First-principles data

According to HSE, double perovskite Ba2InNbO6 has a calculated band gap of 5.1 eV.
According to HSE, Ag3TaS4 (space group #215) has a calculated band gap of 2.8 eV.
According to HSE06 with spin-orbit coupling, ordered CuGa0.5Al0.5S2 (space group #82) has a calculated band gap of 2.6 eV.
According to N12-SX, Sn3Se4Te2 (space group P-3m1) (on the lattice of Pt3Se4Te2) has a calculated band gap of 0.0 eV.
At the r2SCAN+SOC level, CoPt4 (space group #139) shows a calculated band gap of 0.0 eV.
According to TPSS, Ta4Mo3 (space group #191) has a calculated band gap of 0.0 eV.
According to r²SCAN, SrLa2Pt (space group #166) has a calculated band gap of 0.0 eV.
According to optPBE-vdW, SrRh2B2N (space group I4/mmm) has a calculated band gap of 0.0 eV.
According to DFT-LDA, a (10-10) surface slab of TiCu2 (about 7 Å thick) has a calculated band gap of 0.0 eV.
Experimentally, CdO (Fm-3m) has an optical gap of 2.3 eV. According to optB86b-vdW, rock-salt CdO has a calculated band gap of 0.0 eV.
At the rMS-RPBEl level, Ti6Si2CF6 (space group #162) shows a calculated band gap of 0.5 eV.
According to HSE, SrCa2Ti2O7 (space group #36) has a calculated band gap of 3.7 eV.
At the vdW-DF-cx level, ZrGeO4 (space group #65) (at 2 GPa) shows a calculated band gap of 1.2 eV.
At the HSE06+D3 level, C14H24Si2 (space group #12) (at 1.5 GPa) shows a calculated band gap of 5.6 eV.
According to GW (G₀W₀@r2SCAN), SrCa2O3 (space group #164) has a calculated band gap of 6.0 eV.
According to BLYP+D3(BJ), K2Li2SeTe (space group P4mm) has a calculated band gap of 2.9 eV.
At the AM05 level, ordered Mg0.8Hg0.2O (space group #87) shows a calculated band gap of 0.9 eV.
At the HISS level, the Pd7SnP2(110) surface (space group #69) (5.9 Å film) shows a calculated band gap of 0.0 eV.
At the GFN1-xTB (tight binding) level, ordered Sn0.5Ge2.5C (space group #160) (+1.5% biaxial strain in the (0001) plane) shows a calculated band gap of 0.0 eV.
According to r2SCAN+rVV10, ordered Cs0.25Rb0.5Li0.25Br (space group #63) has a calculated band gap of 4.8 eV.
According to AM05, PdNi2AgSn2 (space group Cmmm) (+2.4% biaxial strain in the (100) plane) has a calculated band gap of 0.0 eV.
In the lab, unstrained InGaS3 (P61) shows a band gap of 2.73 eV (imaging spectroscopic ellipsometry). At the r2SCAN+rVV10 level, InGaS3 (space group #36) (-1.2% biaxial strain in the (010) plane) shows a calculated band gap of 2.4 eV.
At the HISS level, ordered Cd0.4Zn0.6S (space group #8) shows a calculated band gap of 3.1 eV.
At the r2SCAN+rVV10 level, TiSeS (space group R3m) shows a calculated band gap of 0.0 eV.